First-principles data

[r²SCAN] as-grown Si:Ga (Ga concentration 10^20.4 cm⁻³, growth at 900 °C) (remark: in holes, at the solubility limit): log10 of the doping limit in cm⁻³ = 20.09
[DFT (r2SCAN)] monoclinic Na3Fe2O6 in C2/m (remark: the magnetic order is undecided): largest site-resolved magnetic moment = 2.44 μ_B, saturation magnetisation μ_0M_s = 0.00 T, magnetic energy difference ΔE = E_other − EFM (lowest-energy other order) = -44 meV per magnetic atom
[DFT (PBE)] GaAlPSb in R3m: E_f = -0.3 eV per atom
[DFT (PBEsol)] hexagonal MoIr3 in P-6m2: ab-plane electron-phonon resistivity at 300 K = 11.38 μΩ-cm, 300 K lattice-scattering resistivity along c = 19.14 μΩ-cm, λe-ph = 0.431, electronic MFP λe (T = 300 K) = 5.642 nm
[hybrid DFT (HSE06)] monoclinic Cs2KAs in P21/m: calculated band gap = 1.6 eV
[DFT (r2SCAN)] rhombohedral Al5C3N in R-3m, nonmagnetic calculation: ρ_calc = 3.01 g/cm³, cohesion energy = 5.52 eV per atom; vs observed: Al5C3N (P63mc): density 3.039 g/cm³ (X-ray density, X-ray diffraction)
[DFT (r2SCAN)] orthorhombic LuTcMn2B2 in Cmmm: net magnetization = 1.0 μB per atom
[vdW-DF] antifluorite Na2Se, pressure: 2 GPa: calculated band gap = 2.4 eV
[DFT (r2SCAN)] orthorhombic ThMn2SiC in Cmcm: net magnetization = 0.0 μB per atom
[DFT (r2SCAN)] orthorhombic BaNiP2 in Cmcm: cell volume per atom = 25 A^3/atom
[DFT (r2SCAN)] tetragonal SrPd2Cd2 in I4/mmm: imaginary part of the interband dielectric function averaged over 800–2500 nm = 34.5, spectrally averaged (700–1350 nm) volume-normalised absorption of a small nanosphere in water = 4.9 μm² per μm³, spectrally averaged (400–700 nm) volume-normalised absorption of a small nanosphere in water = 26.8 μm² per μm³
[DFT (r2SCAN)] tetragonal Sr2HfZrO6 in I4/m: net magnetization = 0.0 μB per atom
[DFT (r2SCAN)] NaAgF4 in I4/mcm: shear modulus μ = 23 GPa, tensile modulus = 58 GPa
[DFT (r2SCAN)] tetragonal Li2BeZnSb2 in I-42d: cell volume per atom = 19 A^3/atom
[DFT (PBEsol)] 4H-ZnS in P63mc, P63mc symmetry prior to optimization: arithmetic mean of the Voigt and Reuss shear moduli = 34.43 GPa, VRH-averaged elastic modulus E = 90.18 GPa, relative energy vs. the sphalerite-type polymorph = 1.37 meV per atom, polycrystalline Poisson's ratio ν (Hill average) = 0.310, longitudinal sound velocity vl (polycrystalline) = 5.450 km s⁻¹; vs observed: ZnS (F-43m): Young's modulus 74.5 GPa (Cleartran grade), Poisson's ratio 0.318 (isotropic average of measured elastic constants), longitudinal speed of sound 5.398 km/s (295 K, Voigt-Reuss-Hill average of measured elastic constants); ZnS (sphalerite, F-43m): shear modulus 32.3 GPa (isotropic polycrystal average)
[the learned potential PET-OMATPES, at its own relaxed structure and not DFT's] rhombohedral UTaO4 in R-3m: mean atomic volume of the MLFF-optimized structure = 11.88 A^3/atom, formation energy from a machine learning potential at its own optimized geometries = -3.108 eV per atom, formation energy with respect to competing phases, with relaxations and energies from the same ML interatomic potential = 167 meV per atom
[bond-order (force field)] wurtzite CdSe in P63mc: cell volume per atom = 28 A^3/atom; vs observed: volume 28.05 Å³/atom (diffraction)
[PBE+D3(BJ)] BiSb3Se3Te3 in Cm, sheet, 2 layers: energy of cleavage = 0.4 J/m2
[DFT (PBE)] tetragonal ThNi2Si2 in I4/mmm: E_f = -0.9 eV per atom
[DFT-LDA] orthorhombic Eu2OsRh4B4 in Fmmm: TDDFT absorption depth at 30.4 nm = 14.9 nm, TDDFT absorption depth at 58.4 nm = 7.0 nm, TD-DFT reflectivity R at λ = 30.4 nm = 1.58 %, TD-DFT reflectivity R at λ = 58.4 nm = 12.3 %
[hybrid DFT (HSE06)] monoclinic Sr2(PF6)2ClF in C2: calculated direct band gap = 7.97 eV
[DFT (PBE)] B1 TiC: D(E) averaged from about 0.4 eV below to about 0.4 eV above EF = 0.166 states/eV per atom, directionally averaged bare plasma frequency = 3.563 eV, ρ × λ (directional average) = 23.68 10⁻¹⁶ Ω m²
[DFT (r2SCAN)] CsZn4Sb3 in R-3c: net magnetization = 0.0 μB per atom
[DFT (PBE)] rhombohedral Y2Cu6Be11 in R-3m: shear modulus μ = 77 GPa, tensile modulus = 188 GPa
[r²SCAN+rVV10] orthorhombic KNbB2O6 in Pna21: E_f = -2.7 eV per atom
[DFT (PBEsol)] tetragonal TiNbC2 in P4/mmm: C13 = 122.4 GPa, C33 = 644.8 GPa, C44 = 185.2 GPa, polycrystalline Poisson's ratio ν (Hill average) = 0.209, longitudinal sound velocity vl (polycrystalline) = 9.434 km s⁻¹, speed of sound (shear waves, polycrystal) = 5.719 km s⁻¹
[PET-OMat-S (machine-learned potential)] cubic KTaO3 in Pm-3m, -1.2% isotropic strain within the (001) plane: energy relative to the unstrained structure = 5.540 meV per atom, average in-plane stress (tensile positive) = -5.852 GPa
[DFT (PBEsol)] rhombohedral perovskite LaAlO3: wavenumber of the lowest-lying optical phonon at the Brillouin zone centre (negative if imaginary) = 28.98 cm⁻¹, average κL at 300 K = 7.892 W/mK, lattice contribution to the thermal conductivity normal to the c axis at 300 K = 7.170 W/mK, phonon thermal conductivity along the c-axis at 300 K = 9.338 W/mK, lattice thermal conductivity (κxx + κyy + κzz)/3 at 300 K with one isotope per element = 7.899 W/mK; vs observed: thermal conductivity 11.5 W/(m K) (295 K, dc heated bar), thermal conductivity 9 W/(m K) (295 K)
[DFT-LDA] InP: electron effective mass = 0.05 m_0; vs observed: electron mass 0.077 m_e (at Γ)
[DFT (PBE)] rhombohedral PbMgS2 in R3m: E_f = -0.9 eV per atom
[PET-OMat, quasi-harmonic to first order (on a structure that the potential relaxed and DFT didn't)] LaTiNbO6 in P3: MLIP-predicted CLTE at T = 300 K, averaged over the three axes = 5.2 ppm/°C, average coefficient of linear thermal expansion between 300 and 1000 K from a machine-learned interatomic potential = 6.2 ppm/°C, αa(300 K) from a machine-learned interatomic potential = 3.9 ppm/°C, coefficient of thermal expansion in the b direction at 300 K calculated with a machine learning interatomic potential = 3.9 ppm/°C, αc (300 K, MLIP) = 7.7 ppm/°C
[hybrid DFT (HSE06)] triclinic TlAlCrF7 in P-1: calculated band gap = 4.6 eV